{"compound": "bcc barium", "expt.": "bulk modulus 10 GPa", "method": "r2SCAN+D4", "incompressibility [GPa]": 9}
{"compound": "TiZrN", "space_group": "No. 59", "method": "r²SCAN", "incompressibility [GPa]": 162}
{"compound": "Nb4MnC2", "space_group": "Cmcm", "method": "r²SCAN", "incompressibility [GPa]": 185}
{"compound": "Tl2Hg3Te4", "space_group": "C2/c", "method": "PBEsol", "incompressibility [GPa]": 25}
{"compound": "Cd2STe", "space_group": "No. 156", "method": "PET-OMAD-S (machine-learned potential)", "incompressibility [GPa]": 47}
{"compound": "In7Pd3", "space_group": "No. 229", "method": "r²SCAN", "incompressibility [GPa]": 86}
{"compound": "RbLuS2O8", "space_group": "No. 13", "method": "r²SCAN", "incompressibility [GPa]": 37}
{"compound": "ZnRhSc3", "space_group": "No. 63", "method": "r²SCAN", "incompressibility [GPa]": 87}
{"compound": "VLiN2", "space_group": "No. 33", "method": "r²SCAN", "incompressibility [GPa]": 87}
{"compound": "Mo2AlFeNa2O10", "space_group": "No. 1", "method": "r2SCAN+U", "incompressibility [GPa]": 74}
{"compound": "germanium telluride (GeTe)", "space_group": "No. 166", "expt.": "GeTe (R3m): bulk modulus 35 GPa (synchrotron powder XRD in a diamond anvil cell)", "method": "r2SCAN+rVV10", "incompressibility [GPa]": 28}
{"compound": "MoPt2-type Pt2V", "method": "r²SCAN", "incompressibility [GPa]": 240}
{"compound": "W5HfTa2", "space_group": "No. 115", "method": "PBEsol", "incompressibility [GPa]": 256}
{"compound": "C12H30N4O4", "space_group": "P-1", "method": "r2SCAN+rVV10", "incompressibility [GPa]": 18}
{"compound": "ZnMg5", "space_group": "No. 51", "method": "r²SCAN", "incompressibility [GPa]": 43}
{"compound": "Cr8Ta3Ti", "space_group": "No. 160", "method": "r²SCAN", "incompressibility [GPa]": 248}
{"compound": "Ir6Sc2C", "space_group": "No. 225", "method": "r²SCAN", "incompressibility [GPa]": 280}
{"compound": "Cs2Zr(BO3)2", "space_group": "R-3m", "method": "r²SCAN", "incompressibility [GPa]": 46}
{"compound": "AlBe15Zn8Mg7CuTe32", "space_group": "No. 111", "method": "r²SCAN", "incompressibility [GPa]": 50}
{"compound": "Mn6Li5O12", "space_group": "No. 1", "method": "r²SCAN", "incompressibility [GPa]": 103}
{"compound": "VSn2Se6", "space_group": "R-3", "method": "r2SCAN+D3(BJ)", "remark": "not the ground state; doubtful", "incompressibility [GPa]": 37}
{"compound": "CrBeB3O7", "space_group": "No. 160", "method": "r2SCAN+U", "incompressibility [GPa]": 227}
{"compound": "Ni2La2Si", "space_group": "No. 71", "method": "r²SCAN", "incompressibility [GPa]": 71}
{"compound": "yttrium orthovanadate (YVO4)", "space_group": "No. 141", "expt.": "bulk modulus 138 GPa", "method": "r2SCAN+rVV10", "incompressibility [GPa]": 144}